DFT results

1. hcp lutecium, P = 1.5 GPa: DFT (PBE) volume 28 Å³ per atom; vs observed: Lu (P63/mmc) at ambient pressure: volume 29.69 Å³/atom (diffraction)
2. Li2Ba3Cd2S6 (No. 166): r²SCAN+rVV10 volume 26 Å³ per atom
3. Ba2Mg4SbAs3 (No. 8): PET-OMAD-S (machine-learned potential) volume 28 Å³ per atom
4. K2BaSrAs2 (R3m): r²SCAN+rVV10 volume 37 Å³ per atom
5. W2BeB2 (Immm): r2SCAN meta-GGA volume 10 Å³ per atom
6. hawleyite (cadmium(II) sulfide): MACE-MPA-0+D3(BJ) (machine-learned potential) volume 25 Å³ per atom; vs observed: volume 24.81 Å³/atom (diffraction)
7. GeSi3 (P-4m2), +3.6% biaxial strain in the (110) plane: DFT (PBE) volume 22 Å³ per atom
8. Hg2SnSe4 (No. 121): r2SCAN meta-GGA volume 30 Å³ per atom; vs observed: Hg2SnSe4 (I-4): volume 27.55 Å³/atom (diffraction)